r²SCAN run on potassium scandium diphosphate (P21/c, No. 14) finished: hole effective mass at 6° from the c* axis = 3.6 m0, hole effective mass along the b axis = 7.6 m0, hole band mass in a direction inclined at 6° to [100] = 15 m0
r²SCAN run on Ba3Sc2O5S (P4/mmm, No. 123), T = 600 K finished: cubic anharmonic force as a percentage of the harmonic force at classical thermal displacements = 20, four-phonon scattering as a percentage of all scattering of heat-carrying phonons = 16, coherences' conductivity κ_C as a percentage of total lattice thermal conductivity = 20
GAM run on Hf2Cl4I3Br (P1, No. 1) finished: mean electronic dielectric constant ε_∞ = 3.643, static refractive index n(0) averaged over directions = 1.909
HSE run on HP2-silicon disulfide(1 0 0) surface, 2 S termination above Si, from the bulk band edges finished: CBM depth below vacuum = 3.86 eV
r²SCAN+U run on vanadium(III) phosphate (Pnma, No. 62) finished: largest sphere-integrated spin magnetic moment = 1.51 μB, average spin splitting in the highest 1 eV of occupied states = 0.004 eV, average spin splitting in the lowest 1 eV of unoccupied states = 0.005 eV, ΔE (lowest non-altermagnetic order minus lowest altermagnetic order) = -0.8 meV per magnetic atom [measured: VPO4 (Cmcm): ordered moment 0.8 μB (for V, 2 K, neutron powder diffraction)]
r²SCAN shifted to the HSE06 gap run on Na3PaNp2N6 (C2/m, No. 12) finished: n(589 nm) at 26° from c = 2.18, b-axis refractive index at 589 nm = 2.75, refractive index at 589 nm in a direction 39° from the a axis = 2.98
r²SCAN run on Zr3Tc3SiP2 (P-62m) finished: theoretical density = 7.78 g/cc, decomposition energy (negative if stable) = -58 meV/atom, cohesive energy = 6.41 eV per atom, total DOS at the Fermi energy = 0.30 per eV per atom
r²SCAN run on Mg3Au2Al7 (R-3m, No. 166) finished: Im ε_inter at ħω = 0.5 eV = 106, Im ε_inter at ħω = 0.75 eV = 78, Im ε_inter at ħω = 1 eV = 62, Im ε_inter at ħω = 1.25 eV = 57, Im ε_inter at ħω = 1.5 eV = 47, Im ε_inter at ħω = 2 eV = 31